Simulation summary

Task: estimate the r2SCAN with hybrid band edges result for the amorphous AlO0.33N0.78/WSe2 monolayer insulator-semiconductor interface (remark: a learned potential made the glass; this method failed its lab check).
Answer: conduction band discontinuity (AlO0.33N0.78 relative to WSe2) 0.983 eV and valence band discontinuity (barrier for holes) 1.617 eV

Q: What does HSE give for Ag3IrCl6F2 (C2/m)?
A: The calculated band gap in one spin channel is 3.43 eV.

Task: estimate the PBEsol+DMFT result for MnRh2WO8 (Cmmm) (-2.4% isotropic strain within the (100) plane).
Answer: largest persistent d-electron local moment in the paramagnet 2.968 μB and instantaneous d-shell moment (maximum over sites) 3.144 μB

Task: estimate the BEEF-vdW result for a neutral B vacancy (9-fold site) in Mn5B3 (Fmmm) (supercell size: 32 atoms, chemical potential limit: Mn-rich) (remark: doubtful: it includes the strain energy of another functional's geometry).
Answer: ΔEf 1.0 eV

Q: What does r²SCAN give for Ni5Ga6 (Immm)?
A: The cell volume per atom is 13 A^3/atom.

Q: What does r2SCAN with HSE06 band edges give for an interstitial H atom in ordered Zr0.5Ti0.5O2 (P2/c)?
A: The charge-state transition level (+1/-1) referenced to the VBM is 4.01 eV and the charge-state transition level (+1/-1) under the CBM is 0.74 eV.

Task: estimate the r²SCAN result for SrLaMgTaO6 (Pc).
Answer: static εr 24

Q: What does r²SCAN give for Zr19TiSnSb12N3 (P312)?
A: The magnetic moment per atom is 0.0 μ_B/atom.

Task: estimate the r2SCANh result for beta-MgMoO4 (uniaxial strain ∥ [100]: +4.5%, transverse dimensions constant).
Answer: calculated band gap 5.1 eV
Measurements on MgMoO4 (C2/m) find an optical gap of 4.97 eV (the energy at which the edge's Urbach tails converge, from 100 to 500 K, by optical absorption, on a single crystal).

Q: What does r2SCAN+rVV10 give for Rb3Ta2AsS11 (Cc)?
A: The number of electrons in occupied 4p states per Rb atom is 6.0, the barycentre of the filled part of the Rb 4p band referenced to the valence band edge Ev is -10.12 eV, the number of electrons in occupied 5d states per Ta atom is 3.7, the number of electrons in occupied 4s states per As atom is 1.7, the barycentre of the filled part of the As 4s band referenced to the valence band edge Ev is -10.49 eV and the number of electrons in occupied 4p states per As atom is 2.8.

Task: estimate the HSEsol result for α-Fe2O3 (R-3c).
Answer: calculated band gap 3.3 eV
Experiment gives it a band gap of 2.1 eV (hematite, n-type).

Q: What does r²SCAN give for BaY2Rh9 (R-3m)?
A: The ρλ figure of merit along the worst transport axis is 13.9 ×10⁻¹⁶ Ω m².

Q: What does r²SCAN give for NbFeNiRh (Pmmm)?
A: The density of states at the Fermi level is 0.36 per eV per atom.

Q: What does r²SCAN give for Zn3P2 (Ia-3)?
A: The number of electrons in occupied 3d states per Zn atom is 10, the barycentre of the filled part of the Zn 3d band referenced to the valence band edge Ev is -7.49 eV, the number of electrons in occupied 3p states per P atom is 4.8 and the barycentre of the filled part of the P 3p band referenced to the valence band edge Ev is -3.23 eV.

Task: estimate the r2SCAN+rVV10 result for ordered ScI1.5Br0.5 (C2/m).
Answer: abs(m_spin) on Sc (SOC) 0.59 μB

Q: What does GGA-PBEsol give for Lu2Ru2O7 (Fd-3m) (remark: doubtful)?
A: The spectral reflectance at 589 nm is 11.31 %, the n at 589 nm is 2.004, the k at 589 nm is 0.117, the n at 193 nm is 2.372 and the k at 193 nm is 1.240.

Q: What does r²SCAN give for the (10-11) surface of Ti2AlN (P63/mmc)?
A: The γ_surf is 2.1 J/m².

Task: estimate the SOGGA11-X result for MgSnO3 (P21/m) (+3% biaxial strain in the (001) plane, other dimensions held).
Answer: calculated Eg^dir 5.294 eV

Q: What does M05-2X give for Te2Se (R3m)?
A: The calculated band gap is 2.6 eV.

Task: estimate the r2SCAN+rVV10 result for CsCl-type CaTl.
Answer: enthalpy of formation -0.5 eV atom⁻¹
Measurements on it find a formation enthalpy of -39 kcal/mol (CsCl type, 298 K).

Q: What does r²SCAN give for SmPdSn (Pnma)?
A: The imaginary dielectric function ε2 (interband only) at 0.5 eV is 33, the imaginary dielectric function ε2 (interband only) at 0.75 eV is 20, the imaginary dielectric function ε2 (interband only) at 1 eV is 19, the imaginary dielectric function ε2 (interband only) at 1.25 eV is 22, the imaginary dielectric function ε2 (interband only) at 1.5 eV is 18 and the imaginary dielectric function ε2 (interband only) at 2 eV is 12.

Q: What does r²SCAN give for YGa6 (P4/nbm)?
A: The calculated density is 6.38 g/cm^3.

Task: estimate the r²SCAN result for Ca2Pt4AgSn3 (P-4m2).
Answer: CIELAB lightness L* 80, CIELAB red-green coordinate a* 3, CIE b* 15 and C* 15

Q: What does r²SCAN give for MoPt2-type VPt2 (Immm)?
A: The density of states at the Fermi level is 0.55 per eV per atom.